[r2SCAN meta-GGA] Co2AgSi4 in R-3m: mean atomic volume = 14.1 A^3/atom
[r2SCAN+rVV10] Tl₂OsBr₄Cl₂ in C2/m: mean atomic volume = 27.9 A^3/atom
[vdW-DF3-opt2] rock-salt HfC in Fm-3m: mean atomic volume = 12.4 A^3/atom
[r2SCAN+rVV10] Sn₀.₂₅₇Sr₀.₇₄₃Te in Fm3̄m, random substitutional alloy: mean atomic volume = 35.9 A^3/atom
[DFT-LDA] AlZnSn in P63mc: mean atomic volume = 20.2 A^3/atom
[DFT (PBEsol)] ordered MgSi₀.₅Ge₀.₅P₀.₅As₁.₅ in P1: mean atomic volume = 23.3 A^3/atom
[r2SCAN+D3(BJ)] TaNbVW in F-43m: mean atomic volume = 16.0 A^3/atom
[PET-MAD-S 1.6 (machine-learned potential)] ordered Mg₀.₅Cd₀.₂₅Zn₀.₂₅O in P3m1: mean atomic volume = 12.9 A^3/atom
[r2SCAN+rVV10] Nb₂SiSe₄ in P2₁/c: mean atomic volume = 21.5 A^3/atom
[DFT (PBEsol)] AlB₂ in P6/mmm: mean atomic volume = 8.5 A^3/atom
[r2SCAN meta-GGA] Ca₃Au₄Zn₂In₂ in P3̄m1: mean atomic volume = 22.9 A^3/atom
[DFT (PBEsol)] Hg6S5Se in C2/m: mean atomic volume = 20.7 A^3/atom
[r2SCAN+U] Na3Fe2SnO6 in C2: mean atomic volume = 11.2 A^3/atom
[r2SCAN meta-GGA] FeGa in P4/mmm: mean atomic volume = 12.9 A^3/atom; vs measured: FeGa (R-3m): volume 13.33 Å³/atom (diffraction)
[r2SCAN meta-GGA] Pd₃Be₁₆Zn₅ in P4̄3m: mean atomic volume = 9.8 A^3/atom
[GFN1-xTB (tight binding)] ordered Ga₀.₄Al₀.₆P in R3m: mean atomic volume = 21.8 A^3/atom
[HSEsol] ordered Sn₀.₂Si₀.₇Ge₀.₁ in Cm: mean atomic volume = 22.5 A^3/atom
[BEEF-vdW] Co₃CdN in Pm3̄m: mean atomic volume = 11.6 A^3/atom; vs measured: volume 11.34 Å³/atom (diffraction)
[r2SCAN+rVV10] GaHF₄ in P1̄: mean atomic volume = 10.1 A^3/atom
[vdW-DF-cx] bcc Nb, under biaxial strain of +1% in the (001) plane: mean atomic volume = 17.8 A^3/atom; vs measured: unstrained Nb (Im-3m): volume 18.56 Å³/atom (diffraction)
[MACE-MPA-0 (machine-learned potential)] ScTaAg₈ in P4/m: mean atomic volume = 17.9 A^3/atom
[r2SCAN meta-GGA] La3RhGa in C2/m: mean atomic volume = 28.3 A^3/atom
[r2SCAN meta-GGA] AgS₂ in Cc: mean atomic volume = 21.7 A^3/atom
[r2SCAN meta-GGA] La₄Au₂O in Fd3̄m: mean atomic volume = 25.8 A^3/atom
[HISS] SrPtBi₂ in Cmmm: mean atomic volume = 29.4 A^3/atom
[WC] K₆Hg₃O in C2/m, at 2 GPa: mean atomic volume = 27.5 A^3/atom
[HSE06 hybrid DFT] V₄WRu in Cmmm, under biaxial strain of -2% in the (001) plane: mean atomic volume = 13.1 A^3/atom
[r2SCAN meta-GGA] TlRhO₃ in Pnma: mean atomic volume = 11.7 A^3/atom
[r2SCAN meta-GGA] GaZr₄Sn₃Te₂S₂ in P4̄2m: mean atomic volume = 21.9 A^3/atom
[PET-OMAD-S (machine-learned potential)] NiSi in Pmmn: mean atomic volume = 11.3 A^3/atom; vs measured: NiSi (Pnma): volume 12.09 Å³/atom (diffraction)
[r2SCAN meta-GGA] Ca₁₀Al₃Ti₄Ta₃Si₁₀O₅₀ in P1̄: mean atomic volume = 11.5 A^3/atom
[r2SCAN meta-GGA] CsCuInP₆O₁₈ in P1̄: mean atomic volume = 14.7 A^3/atom